[B3LYP] YGa3Al8P12 (space group P1): cell volume per atom = 21.9 Å3/atom
[HISS] Co5Al3 (space group P3m1) (remark: doubtful): cell volume per atom = 13.4 Å3/atom
[Hartree-Fock] Ga2S2Se (space group Cc), -1% equibiaxial strain in (001): cell volume per atom = 25.3 Å3/atom
[DFT-r2SCAN] Rb2NaBiF6 (space group Fm-3m): cell volume per atom = 18.1 Å3/atom [lab value: volume = 18.24 Å³/atom (diffraction)]
[DFT-r2SCAN] Ta4Co3Ir3Al6 (space group Fmm2), Fmm2 atomic arrangement with 50% mixed pairs: cell volume per atom = 14.6 Å3/atom
[DFT-r2SCAN] KMg4PAs2 (space group P4/mmm): cell volume per atom = 24.7 Å3/atom
[DFT-r2SCAN] CrP (space group I41md): cell volume per atom = 12.1 Å3/atom [lab value: CrP (Pnma): volume = 12.47 Å³/atom (diffraction)]
[optB86b-vdW] WZnAl2 (space group I-4m2): cell volume per atom = 14.6 Å3/atom